RPBE gives OsNaO3 (space group Pnma, No. 62) a cell parameter a of 5.466 Å, a length of lattice vector b of 7.704 Å and a lattice parameter c of 5.430 Å. In the lab, it shows a = 5.383, b = 7.576, c = 5.324 Å (powder, X-ray diffraction at ambient conditions, on the paper's own axes).
HSE06 gives Hf3RhCo4Ir4 (space group P2/m) a near-Fermi-level density of states (DOS, window half-width ≈ 0.4 eV) of 0.279 states/eV per atom, a degree of spin polarisation around E_F of -44.83 % and a max. atomic spin moment m_s of 2.072 μ_B.
r2SCAN predicts that beryllium carbide (Be2C) (space group Fm-3m, No. 225) has a frequency of the most intense IR-active phonon of 642 1/cm, an IR intensity of the most intense mode of 3922 km/mol, an infrared intensity sum of 3922 km/mol and a wavenumber of the highest-lying longitudinal polar phonon of 954 1/cm.
r²SCAN+rVV10 gives a monoclinic Zn3Mo2O9(001)/trirutile MgSb2O6(001) stack a work of separation of 1.72 J m-2, a closest atomic contact across the interface of 1.89 Å and an interface dipole of -0.298 eV.
r²SCAN shifted to the HSE06 gap gives B2SO6 (space group Ibam, No. 72) a direct optical absorption onset E_onset at 1 μm⁻¹ of 9.33 eV, a computed absorption threshold measured from the band-gap energy of 0.56 eV, a direct optical absorption onset E_onset at 10 μm⁻¹ of 9.55 eV, an α_direct at λ = 589 nm of 0.00 per μm and a maximum theoretical PV efficiency for a 0.5-micrometer-thick absorber (direct absorption only) of 0.0 %.
HSE06+D3 predicts that Fe14Y2B (space group P42/mnm, No. 136) has a magnetic moment of 2.1 Bohr magnetons per atom. Measurements on it find a saturation moment per atom of 1.85 μB (tetragonal, 4.2 K).
r2SCAN predicts that AlRb2Te3O12 (space group R-3m, No. 166) has a ρλ along the worst axis of 128 ×10⁻¹⁶ Ω m² and a current spin polarisation P of -100 %.
r²SCAN+rVV10 predicts that bromine monochloride (BrCl) (space group Cmcm, No. 63) has a band-gap shift per unit pressure of -26.1 meV/GPa, a computed V(dE_g/dV) of 0.31 eV, a computed V(∂E_g^dir/∂V) of 0.18 eV and a bulk modulus (K) of 11.9 GPa.
r²SCAN+rVV10 predicts that Tl2ScCl5 (space group Cmcm) has an average net Bader charge per Tl atom of 0.76 e, an average net Bader charge per Sc atom of 2.02 e and an average net Bader charge per Cl atom of -0.71 e.
r²SCAN+U predicts that NpBa2RbO5 (space group Immm, No. 71) has a formation energy relative to the convex hull of 14 meV/atom and a crystal density of 6.30 g/cc.
PBEsol predicts that TaPt2 (space group Immm) has a transverse acoustic velocity v_T in polycrystalline form of 2.448 km/s and an elastic Debye temperature θ_D of 326.6 K.
r2SCAN gives FeMnZr2 (space group P4/mmm, No. 123) a reflectivity at 450 nm of 45 %, a reflectivity at 550 nm of 43 %, a reflectivity at 633 nm of 45 % and a reflectivity at 650 nm of 46 %.
r2SCAN gives Rb2GeTeO6 (space group R3) a shortest Ge–O bond length of 1.92 Å, a shortest Te–O bond length of 1.95 Å and a shortest Rb–O bond length of 2.65 Å.
r2SCAN predicts that Li2Mg2P3O9N (space group P213) has a cell volume per atom of 11 Å^3/atom.
r2SCAN predicts that Au3AgLa2Si4 (space group P-4m2, No. 115) has a reflectivity at 450 nm of 54 %, a reflectivity at 550 nm of 50 %, a reflectivity at 633 nm of 49 % and a reflectivity at 650 nm of 49 %.
r2SCAN predicts that Al19AuLa5 (space group I4mm, No. 107) has an elastic stiffness C11 of 112 GPa, an elastic stiffness C12 of 50.3 GPa, an elastic stiffness C13 of 62.1 GPa, an elastic stiffness C33 of 120 GPa, an elastic stiffness C44 of 35.0 GPa and an elastic stiffness C66 of 46.9 GPa.
r2SCAN gives CaPdPt2B (space group P4/mmm) a Fermi-level DOS including spin-orbit effects of 0.42 per eV per atom.
r²SCAN+rVV10 gives RhSe (space group Cmcm, No. 63) a reflectivity at 450 nm of 42 %, a reflectivity at 550 nm of 37 %, a reflectivity at 633 nm of 34 % and a reflectivity at 650 nm of 34 %.
PBEsol predicts that CsAsS3 (space group Immm, No. 71) has a conduction-band effective mass of 0.99 m_0.
r²SCAN+U predicts that Al2MnTeO8 (space group Cmmm, No. 65) (at 600 K) has a phonon frequency at which cumulative κ_lat reaches 50% of the total of 123 1/cm and a phonon frequency at which cumulative κ_lat reaches 90% of the total of 376 1/cm.
PBEsol predicts that Cs2O8IBr (space group I-4m2, No. 119) (+1.5% biaxial strain in the (001) plane, other dimensions held) has a strain energy per atom of 0.990 meV/atom and an average of the two in-plane principal stresses (tension taken as positive) of 0.477 GPa.
r2SCAN gives CrSrO2 (space group Cmcm, No. 63) a cell volume per atom of 15 Å^3/atom.
r2SCAN gives V2FeRu (space group Pmmm) (3 + 3 superlattice) (remark: doubtful) a magnetic moment of 0.2 Bohr magnetons per atom.
r²SCAN+rVV10 and r²SCAN gives InYSe3 (space group R3m, No. 160) an electron Fröhlich coupling constant of 0.661, a polaron binding energy E_pol (electron) of 16 meV, a m*_pol (electron) of 0.22 m_0, a hole Fröhlich coupling constant of 1.40, a polaron binding energy for holes of 34 meV and an effective mass of the hole polaron of 1.4 m_0.
r²SCAN+SOC gives holes in BaZnSiO4 (space group P63) (remark: The holes are so heavy that they may hop rather than move in bands, which the calculation assumes) a S at carrier concentration 1e+18 cm⁻³ and T = 300 K of 741 μV K⁻¹, a S at carrier concentration 1e+19 cm⁻³ and T = 300 K of 543 μV K⁻¹, a S at carrier concentration 1e+20 cm⁻³ and T = 300 K of 346 μV K⁻¹ and a S at carrier concentration 1e+21 cm⁻³ and T = 300 K of 161 μV K⁻¹.
HSE06 predicts that PuLa2Rb2O6 (space group C2/m, No. 12) has a computed lowest direct bandgap of 3.25 eV.
B3LYP predicts that GdCOB (Ca4GdO(BO3)3) (space group Cm, No. 8) has a computed lowest direct bandgap of 6.38 eV.
OFR2 predicts that VTa2N3 (space group Ima2, No. 46) has a near-Fermi-level density of states (DOS, window half-width ≈ 0.4 eV) of 0.245 states/eV per atom.
r2SCAN gives TlAcW2O8 (space group C2/c) an E_f of -2.6 eV/atom.
r2SCAN predicts that Ni4EuB (space group P6/mmm, No. 191) has a plasma energy ħω_p of 2.73 eV, a square root of the mean-square Fermi velocity of 1.84 ×10⁵ m/s, a ρ·λ of 16.7 ×10⁻¹⁶ Ω m², a lowest free-carrier plasma energy of 2.20 eV, an ω_p,max of 3.56 eV and a ρλ product along the best axis of 11.5 ×10⁻¹⁶ Ω m².
r2SCAN gives Mo5Nb (space group Cmmm, No. 65) a shear modulus G of 114 GPa, an E of 298 GPa, a ν of 0.31, a crystal density of 9.92 g/cc, a bulk modulus (K) of 256 GPa and a universal anisotropy factor A_U of 0.34.
r2SCAN predicts that FeCo2AuN (space group P4/mmm) has an ε_1 at 633 nm of 5.1 and an imaginary permittivity ε″ at 633 nm of 19.